Crystal; Space group; System; Theory; Remark; Result; experimental value
Tl2Pt3S4; P2/m; -; r²SCAN+rVV10; -; bulk modulus 67 GPa; -
beryllium chloride; Fm-3m; -; PBE+D3(BJ); -; calculated band gap 2.01 eV; -
K2(ClF4)(HF2); P-1; -; HSE06; -; formation energy -1.78 eV/atom; -
PdTa2S6; C2/m; -; HSE06+D3; -; volume 18.2 Å³/atom; volume = 19.25 Å³/atom (diffraction)
CsCl-type cesium bromide; -; -; LDA; -; volume 35.7 Å³/atom; -
Tc2Al3; P-3m1; -; r²SCAN+rVV10; -; formation energy -0.15 eV/atom; -
iron(II) selenide; Pnma; -; r2SCAN; -; formation energy -0.28 eV/atom; FeSe (phase not stated): formation enthalpy = -16 kcal/mol (crystalline)
chromium sulfur bromide; Pmmn; nanosheet, N = 2 layers; r²SCAN+rVV10; -; cleavage energy 0.25 J/m2; -
Fe3Co6InAl2; Immm; (001)-plane biaxial strain: -3.6%; MACE-MPA-0 (machine-learned potential); -; "energy relative to the unstrained cell 45.49 meV/atom; mean in-plane stress, positive in tension -18.10 GPa"; -
Na2GeSeCl2; Pmn21; -; r²SCAN+rVV10; -; "density 3.31 g/cm³; energy above competing phases 36 meV/atom; cohesive energy 3.42 eV/atom"; -
Ba2Cd17; R-3m; -; r2SCAN; -; formation energy -0.21 eV/atom; -
niobium-doped MoTe2 with a dopant concentration of 10^20.7 cm⁻³, grown at 800 °C and anion share 0.6; -; -; HSE06 defect energies with mass action; -; "log10 of the holes per cm³ 20.70; log10 of the solubility per cm³ 21.03; supersaturation -0.155 eV"; -
KLiCdO2; P21/c; -; r²SCAN+rVV10; -; volume 14.3 Å³/atom; -
LuBi2AuO4; P4/mmm; -; r2SCAN; -; calculated band gap 1.08 eV; -
GaBP2; P3m1; -; SevenNet-l3i5 (machine-learned potential); -; bulk modulus 95 GPa; -
BaZn; Pm-3m; -; r2SCAN; -; volume 34.0 Å³/atom; -
PdCd; P4/mmm; -; r2SCAN; -; volume 16.9 Å³/atom; volume = 16.64 Å³/atom (diffraction)
OsOF3; Cc; -; r²SCAN+rVV10; -; formation energy -1.75 eV/atom; -
Al2Sn; Fm-3m; -; MACE-MPA-0 (machine-learned potential); -; formation energy 0.31 eV/atom; -
TiTc; Pm-3m; -; PBEsol; -; "logarithmic mean energy of the phonons that couple 22.4 meV; London penetration depth without defects 30 nm; coherence length without defects 1190 nm; product of λ and the phonons' mean square energy 254 meV²"; -
Ni2GeSi; Pmn21; (010) facet, 10.7 Å thick layer; WC; doubtful: it includes the strain energy of another functional's geometry; surface energy 1.96 J/m2; -
titanyl hydroxide; Amm2; -; r²SCAN+D4; -; net magnetic moment 0.00 μB/atom; -
Ti2PdPtGeSi; Pmm2; 1:1 superlattice; LDA; -; volume 16.5 Å³/atom; -
NbPS; Immm; -; PBE; -; net magnetic moment 0.00 μB/atom; -
Mn2Ir; I41/amd; -; r2SCAN; -; "largest atomic moment 3.63 μB; magnetisation 0.00 T; size of the spin polarisation at Fermi level 0.0 %; lead of parallel spins over the best other order -421 meV per magnetic atom"; -
Lu2MgSe4; P2/m; -; r²SCAN+rVV10; -; calculated band gap 1.51 eV; -
hexagonal gadolinium(III) chloride; -; -; r²SCAN+rVV10; the magnetic order is undecided; "largest atomic moment 6.98 μB; magnetisation 0.85 T; lead of parallel spins over the best other order 0.0 meV per magnetic atom"; saturation magnetisation = 0.844 T (Y(OH)3 type)
CaMg2SbAs; P3m1; 3:3 superlattice; PBEsol; -; "density 3.736 g/cm³; mean distance to the nearest neighbour 2.816 Å; lattice constant a 4.492 Å; lattice constant c 21.77 Å; mean distance from Sb to its 7 nearest neighbours 2.975 Å; mean distance from As to its 7 nearest neighbours 2.877 Å"; -
CsNbMoO6; Cc; -; r2SCAN; -; volume 15.9 Å³/atom; -
Mg2CoPd5B2; P4/mbm; -; r2SCAN; -; "density 8.24 g/cm³; cohesive energy 4.45 eV/atom; states at Fermi level 0.365 per eV per atom"; -
zinc-blende aluminum arsenide; -; (111)-plane biaxial strain: +1.6%; r2SCAN; -; calculated smallest direct gap 2.283 eV; unstrained AlAs (cubic, F-43m): smallest direct gap = 2.95 eV
YZn2SbO6; R3; -; a calculation of effective masses (r²SCAN on HSE06's structure, without spin-orbit coupling); -; "mean hole mass 6.17 mₑ; density-of-states mass of the electrons 0.33 mₑ; electron mass in the lightest direction 0.33 mₑ; electron mass in the heaviest direction 0.35 mₑ; electrons' distance to the next band at their edge 3.54 eV; density-of-states mass of the holes 11.80 mₑ"; -